DFT results

Formula & Symmetry & Case & lab value & Functional & Remark & Atomic volume [Å³/atom] \\
\hline
In$_{3}$Pt$_{3}$Sr & #59 & - & - & r²SCAN & - & 21.7 \\
Pb3ZnTi4O12 & R3 & - & - & r²SCAN & - & 12.0 \\
MnAsO$_{2}$At & #11 & - & - & r²SCAN & - & 18.8 \\
BiNaO$_{2}$ & #15 & - & volume = 15.60 Å³/atom (diffraction) & r²SCAN & - & 15.5 \\
Cr$_{2}$V$_{2}$C$_{3}$ & #12 & - & - & r²SCAN & - & 9.8 \\
ytterbium(II) chloride & #61 & - & volume = 25.61 Å³/atom (diffraction) & GGA-PBEsol & - & 23.9 \\
Mg$_{2}$Ba$_{3}$As$_{4}$ & #12 & at 4.5 GPa & - & GGA-PBEsol & - & 26.3 \\
La2InGaO6 & R-3 & - & - & r2SCAN+D3(BJ) & - & 12.8 \\
Sn$_{7}$Sc$_{3}$ & #65 & - & - & r²SCAN & - & 23.9 \\
AgPO$_{2}$ & #6 & - & - & MACE-MPA-0+D3(BJ) (machine-learned potential) & doubtful: it relaxed to a cell whose proportions differ from the given one's by over 8% & 15.3 \\
Rh$_{2}$Ti$_{2}$SbAs & #6 & - & - & r²SCAN & - & 17.9 \\
ScNb2Rh9 & P4/mmm & - & - & r²SCAN & - & 14.6 \\
Ti3Sn & Pmmn & - & - & MACE-MPA-0 (machine-learned potential) & - & 17.9 \\
Th$_{2}$LaLiN$_{4}$ & #63 & - & - & r²SCAN & - & 16.1 \\
Al$_{2}$Ga$_{2}$B$_{3}$Sb$_{7}$ & #119 & - & - & r²SCAN & - & 24.1 \\
UScLi$_{4}$O$_{6}$ & #5 & - & - & r2SCAN+U & - & 10.7 \\